We ran r2SCAN meta-GGA on ZnCaSi (space group P6<sub>3</sub>/mmc) and found that its field gradient Vzz (Zn) is 10.3 ×10²¹ V/m², its field gradient's asymmetry (Zn) is 0.00, its quadrupole coupling size (Zn) is 30.5 MHz and its highest NQR line (Zn) is 9.14 MHz.
When SnIr<sub>3</sub>Mg<sub>2</sub> (space group P-3m1) is calculated with r2SCAN meta-GGA, the width of hyperbolic range is 0.00 eV and the mean interband ε2 from 800 to 2500 nm is 17.
When Al<sub>6</sub>AuLa (space group P4/mmm) is calculated with r2SCAN meta-GGA (remark: metallic, and in good metals electrons carry most of the heat), the bulk over shear modulus is 1.91, the longitudinal sound speed is 5.32 km/s, the transverse sound speed is 2.95 km/s, the mean sound speed is 3.29 km/s, the Debye temperature is 360 K and the minimum lattice thermal conductivity is 0.84 W/(m K).
We ran r2SCAN+rVV10 on amorphous SiO<sub>2</sub>-La<sub>2</sub>O<sub>3</sub>-ZrO<sub>2</sub> (molar ratio 78.9:14.3:6.9) (remark: a learned potential made the glass) and found that its mean Born charge (La) is 3.92 e, its mean Born charge (O) is -1.87 e, its mean Born charge (Si) is 3.30 e and its mean Born charge (Zr) is 4.56 e.
We ran rVV10 on CoRuTaMg (space group F-43m) and found that its density of states within about 0.4 eV of the Fermi level is 0.302 states/eV per atom.
We ran DFT (PBEsol) on NiAgAl (space group Cmcm) (on the lattice of NiCuAl) and found that its lowest optical phonon at the zone centre (negative if imaginary) is 59.30 cm⁻¹.
When 119Sn Mössbauer spectroscopy of Sn<sub>3</sub>Pd<sub>4</sub>La<sub>2</sub> (space group Cmce) is calculated with r2SCAN meta-GGA, the mean isomer shift against CaSnO3 or SnO2 is 1.78 mm/s.
We ran HSE06 hybrid DFT on Ti<sub>3</sub>La<sub>4</sub>O<sub>12</sub> (space group R-3) (shear strain of +5.4% between the [11-20] and [1-100] directions) and found that its calculated band gap is 4.38 eV. Measurements on unstrained Ti3La4O12 (R-3) find a band gap of 3.9 eV (powder, diffuse reflectance).
When Ga<sub>2</sub>Au<sub>4</sub>Ag<sub>3</sub> (space group C2/m) is calculated with r2SCAN meta-GGA, the calculated band gap with spin-orbit coupling is 0.00 eV.
When CaLaGa2 (space group Amm2) is calculated with r2SCAN meta-GGA, the permittivity at 633 nm (ε1) is 3.0 and the permittivity at 633 nm (ε2) is 19.
We ran r2SCAN+U+rVV10 shifted to the HSE06 gap on TiFrCl<sub>3</sub> (space group C2/m) and found that its calculated onset above band gap is 0.38 eV, its onset of direct absorption at 10 per μm is 2.75 eV, its direct absorption at 589 nm is 0.00 per μm and its efficiency of an ideal solar cell 0.5 μm thick by direct absorption is 8.2 %.
When Al<sub>7</sub>Zn<sub>4</sub>Ag (space group P-3m1) is calculated with r2SCAN meta-GGA, the resistivity times mean free path along worst axis is 10.3 ×10⁻¹⁶ Ω m².
When Sn2Cd2S3Se (space group Pmm2) is calculated with HSE06 hybrid DFT, the calculated smallest direct gap is 1.157 eV and the median energy of the optical transitions is 5.082 eV.
We ran r2SCAN meta-GGA on SrBeAsF (space group P4/nmm) and found that its electron density of states mass is 0.60 m_e, its effective density of conduction states at 300 K is 1.2e+19 per cm³, its distance to the next conduction band is 0.23 eV, its hole mass is 0.44 m_e, its hole density of states mass is 3.1 m_e and its effective density of valence states at 300 K is 1.3e+20 per cm³.
When AlAg<sub>5</sub> (space group P4/mmm) (under uniaxial strain of -0.75% in the [100] direction) is calculated with DFT (PBEsol), the lowest optical phonon at the zone centre (negative if imaginary) is 57.48 cm⁻¹.
We ran r2SCAN meta-GGA on HfSrF<sub>6</sub> (space group P2<sub>1</sub>/c) and found that its static permittivity is 7.2.
When Zn<sub>2</sub>CaAs<sub>2</sub> (space group P-3m1) is calculated with r2SCAN meta-GGA, the band edge's slope at 300 K (conduction edge at a fixed lattice) is -0.12 meV/K, the band edge's zero point shift (conduction edge at a fixed lattice) is -23 meV and the band edge's shift at 300 K (conduction edge at a fixed lattice) is -50 meV.
When Ga<sub>2</sub>Ag (space group P-3m1) is calculated with r2SCAN meta-GGA, the interband ε2 (0.5 eV) is 88, the interband ε2 (0.75 eV) is 85, the interband ε2 (1 eV) is 54, the interband ε2 (1.25 eV) is 37, the interband ε2 (1.5 eV) is 33 and the interband ε2 (2 eV) is 23.
We ran HSE06 hybrid DFT on the Si<sub>V</sub> defect in zircon-type scandium vanadate (remark: further charges may be stable) and found that its zero phonon line (electron capture at charge 0) is 3.54 eV, its relaxation energy (electron capture at charge 0) is 1.25 eV, its mean phonon energy (electron capture at charge 0) is 66 meV, its lower bound on the Huang Rhys factor (electron capture at charge 0) is 19.1, its classical barrier to nonradiative capture (electron capture at charge 0) is 1.04 eV and its emission peak if radiative (electron capture at charge 0) is 2.29 eV.
When MoSeTe (space group R3m) ((0001) plane strained biaxially by +3%) is calculated with vdW-DF-cx, the volume is 23.0 Å³/atom.
We ran r2SCAN meta-GGA on orthorhombic copper germanium selenide ((001) plane strained biaxially by +1%) and found that its lattice constant a is 4.027 Å, its lattice constant b is 11.84 Å, its lattice constant c is 5.469 Å, its density is 5.561 g/cm³, its mean distance to the nearest neighbour is 2.393 Å and its shortest distance from Ge to its first shell of neighbours is 2.383 Å. Experiment gives Cu2GeSe3 (Imm2) a = 11.865, b = 3.953, c = 5.492 Å (polycrystal, powder XRD, on the paper's own axes). Experiment gives unstrained Cu2GeSe3 (Imm2) a density of 5.57 g/cm³.
When CrAsSe4 (space group C2/m) (at 600 K) is calculated with r2SCAN+rVV10, the frequency below which heat is carried in 100 nm grains (50%) is 62 cm-1 and the frequency below which heat is carried in 100 nm grains (90%) is 122 cm-1.
When MgBaAsBr (space group P4/nmm) is calculated with r2SCAN meta-GGA, the energy of formation is -1.58 eV/atom.
We ran r2SCAN meta-GGA on AuAgCu<sub>2</sub> (space group Cm) and found that its resistivity times mean free path along worst axis is 9.23 ×10⁻¹⁶ Ω m².